Measurements on C3H5N3O8 (Cmc21) find a volume of 10.48 Å³/atom (293 K, diffraction). At the r2SCAN+D4 level, C3H5N3O8 (Cmc21) shows a volume of 10 Å³ per atom.
Measurements on GdNi (Cmcm) find a volume of 20.66 Å³/atom (diffraction). At the LDA level, GdNi (Cmcm) shows a volume of 19 Å³ per atom.
According to PET-MAD-S 1.6 (machine-learned potential), In4NP2As (R3m) (at 4 GPa) has a volume of 22 Å³ per atom.
According to r2SCAN, Ca2HfNbN4 (P2/m) has a volume of 12 Å³ per atom.